Calculated properties

Calculations on perovskite potassium metatantalate (KTaO3) (initial space group: Pm-3m) with PET-OMAD-S (machine-learned potential) yield a min. optical phonon freq. at Γ (imag. as negative) of 107.6 cm-1, a mean linear thermal expansivity at 300 K of 6.920 ×10⁻⁶ K⁻¹, a mean Gruneisen parameter ⟨γ⟩ (300 K) of 1.504, a Cp at 300 K of 102.50 J/(mol K) and a S at 298.15 K of 111.90 J/(mol K). In experiments on it, the linear thermal expansion coefficient is 6.7 10⁻⁶/K (cubic perovskite, single crystal), the Grüneisen parameter is 1.3 (perovskite, single crystal, 298 K) and the heat capacity is 100 J/(mol K) (powder, 303.15 K, differential scanning calorimetry).

Calculations on Ga2SbBi (space group P-4m2) with DFT (PBEsol) yield a min. optical phonon freq. at Γ (imag. as negative) of 39.45 cm-1, a mean linear thermal expansivity at 300 K of 6.517 ×10⁻⁶ K⁻¹, a mean Gruneisen parameter ⟨γ⟩ (300 K) of 0.687, a Cp at 300 K of 96.32 J/(mol K) and a S at 298.15 K of 168.36 J/(mol K).

With PBEsol+DMFT, we obtain for Cu₄Ni₂Pd (space group No. 2) a Sommerfeld coefficient of 18.053 mJ/(mol K²).

With r2SCAN meta-GGA, we obtain for Ag₇Au₂In₂Sn (space group No. 44) an E_hull of 43 meV atom⁻¹, an atomisation energy per atom of 2.97 eV/atom, a total DOS at the Fermi energy of 0.25 per eV per atom, an unrenormalized Sommerfeld coefficient γ0 of 7.0 mJ/(mol K²), a mass density of 11.01 g/cm3 and a DFT+SOC formation energy of -0.056 eV/atom.

With r2SCAN meta-GGA, we obtain for Ag₄Au₅Zn (space group No. 123) an E_hull of 1 meV atom⁻¹, an atomisation energy per atom of 3.12 eV/atom, a total DOS at the Fermi energy of 0.27 per eV per atom, an unrenormalized Sommerfeld coefficient γ0 of 6.4 mJ/(mol K²), a mass density of 14.46 g/cm3 and a DFT+SOC formation energy of -0.111 eV/atom.

Calculations on Al2CS (space group P-4m2) with r2SCAN meta-GGA yield a S at 298.15 K of 62.48 J/(mol K).

Calculations on Rb3Ag2MgBr9 (space group P-3m1) with r2SCAN+rVV10 yield an E_hull of 38 meV atom⁻¹, an atomisation energy per atom of 2.87 eV/atom, a total DOS at the Fermi energy of 0.20 per eV per atom, an unrenormalized Sommerfeld coefficient γ0 of 7.2 mJ/(mol K²) and a mass density of 4.45 g/cm3.

Calculations on Mg₃Pt₄Sb₄Y (space group No. 215) with PET-OMAD-S (machine-learned potential) yield a mean linear thermal expansivity at 300 K of 13.15 ×10⁻⁶ K⁻¹, a mean Gruneisen parameter ⟨γ⟩ (300 K) of 2.056, a Cp at 300 K of 293.3 J/(mol K) and a S at 298.15 K of 458.8 J/(mol K).